r2SCAN predicts that SnGeSi$_{2}$O$_{8}$ in Cmmm, no. 65 has an a-axis length of 6.124 Å, a unit-cell parameter b of 6.283 Å, a unit-cell parameter c of 5.728 Å, a theoretical density of 5.659 g/cm^3 and an avg. NN distance r$_{NN}$ of 1.819 Å.
HSE06+D3 predicts that CS$_{2}$ in Pnma, no. 62 has an a-axis length of 8.940 Å, a unit-cell parameter b of 6.871 Å, a unit-cell parameter c of 5.823 Å, a theoretical density of 1.414 g/cm^3, an avg. NN distance r$_{NN}$ of 1.542 Å and a min. S–1NN distance of 1.542 Å. In the lab, CS2 (Cmce) shows a density of 1.554 g/cm³.
PBEsol predicts that Bi$_{6}$O$_{8}$S in R$\bar{3}$, no. 148 (at 7.5 GPa) has an a-axis length of 6.519 Å, a unit-cell parameter c of 18.96 Å, a theoretical density of 10.10 g/cm^3, an avg. NN distance r$_{NN}$ of 2.222 Å, a min. Bi–1NN distance of 2.149 Å and a maximum first-shell Bi–neighbour separation r$_{max}$ of 2.430 Å.
r2SCAN gives MgZn$_{4}$SSe$_{4}$ in R3m, no. 160 an a-axis length of 4.000 Å, a unit-cell parameter c of 49.23 Å, a theoretical density of 4.628 g/cm^3 and an avg. NN distance r$_{NN}$ of 2.428 Å.
r2SCAN predicts that CeCoGeH in P4/nmm has an a-axis length of 3.970 Å, a unit-cell parameter c of 7.426 Å, a theoretical density of 7.737 g/cm^3, an avg. NN distance r$_{NN}$ of 2.365 Å and an average bond length from Ge to its 4 closest atoms of 2.348 Å. In the lab, CeCoGeH (P4/nmm) shows a = 4.04, c = 7.735 Å.
PBEsol gives Rb$_{4}$NaAgLi$_{2}$Te$_{4}$ in I$\bar{4}$2m, no. 121 an a-axis length of 7.002 Å, a unit-cell parameter c of 16.02 Å, a theoretical density of 4.215 g/cm^3 and an avg. NN distance r$_{NN}$ of 3.139 Å.
PBEsol predicts that BaPd2Al in Pmmn has an a-axis length of 4.320 Å, a unit-cell parameter b of 6.959 Å, a unit-cell parameter c of 6.196 Å, a theoretical density of 6.723 g/cm^3, an avg. NN distance r$_{NN}$ of 2.746 Å and a minimum atomic pair distance r$_{min}$ of 2.554 Å.
r2SCAN+D3(BJ) gives NbSn$_{2}$S$_{6}$ in C2/m, no. 12 an a-axis length of 13.27 Å, a unit-cell parameter b of 3.552 Å, a unit-cell parameter c of 8.707 Å, a theoretical density of 4.347 g/cm^3, an avg. NN distance r$_{NN}$ of 2.507 Å and a lattice angle β of the conventional cell of 103.3 deg.
HSE06 predicts that Pb2Sn2Se2STe in Cm (+1% biaxial strain in the (001) plane) has an a-axis length of 14.58 Å, a unit-cell parameter b of 4.367 Å, a unit-cell parameter c of 7.440 Å, a theoretical density of 6.878 g/cm^3, a min. Pb–1NN distance of 2.905 Å and a maximum first-shell Pb–neighbour separation r$_{max}$ of 3.340 Å.
PBEsol gives Ti replacing Fe ($\mathrm{Ti_{Fe}}$) in L12-ordered Fe$_{3}$Pt (1 in 24) (remark: doubtful) an a-axis length of 3.677 Å, a mean distance between the dopant and its 12 nearest neighbours of 2.641 Å and a volume change per atom of 0.343 %.
PBEsol gives CaO an a-axis length of 4.768 Å. In experiments on it, a = 4.8 Å (cF8).
r2SCAN gives Zr$_{6}$GaP$_{2}$ in P$\bar{6}$2m, no. 189 (+1.5% biaxial strain in the (0001) plane) an a-axis length of 7.370 Å, a unit-cell parameter c of 3.768 Å, a theoretical density of 6.362 g/cm^3, an avg. NN distance r$_{NN}$ of 2.779 Å, a min. Ga–1NN distance of 2.683 Å and a maximum first-shell Ga–neighbour separation r$_{max}$ of 3.046 Å.